The (010) surface of Na3BO3 (P21/c) was studied in DFT (r2SCAN), where its E_surf equals 0.59 J/m².
Rh2CuAl3 (Cmmm) was studied in DFT (r2SCAN), where its optical absorption per unit volume of a small spherical particle in water between 400 and 700 nm equals 24 μm²/μm³ and its optical absorption per unit volume of a small spherical particle in water between 700 and 1350 nm equals 6.0 μm²/μm³.
Within hybrid DFT (HSE06), Fe2O(CO3)2 (C2/c) is found to have a theoretical energy gap of 4.04 eV.
A vacancy on the Se sublattice in Mg2In2Se5 (P-3m1) (site at 0 0 0, multiplicity 1, Wyckoff letter a) was studied in DD-RSH-CAM (remark: further charges may be stable), where its (2+/+) charge transition level above the VBM equals 1.81 eV, its (2+/+) charge transition level below the CBM equals 0.06 eV, its (+/0) charge transition level above the VBM equals 1.86 eV and its donor ionization energy (+/0) equals 0.01 eV.
Within DFT (r2SCAN), AgCuHgGeTe4 (I-4) is found to have a theoretical energy gap of 0.00 eV.
Within DFT (r2SCAN), CrCo2InC (P4/mmm) is found to have a magnetic polarization J of 0.81 T and a DOS spin polarization at E_F of -8 %.
LaCu3Ru4O12 (Im-3) was studied in DFT (r2SCAN), where its dip reflectance equals 23 %.
Within a hybrid's calculation of manganese's light (HSE06 ΔSCF on r2SCAN+U's structure, scaled to measurement), ZnBeS2 (R3m) is found to have a Mn²⁺ photoluminescence (PL) energy of 1.954 eV.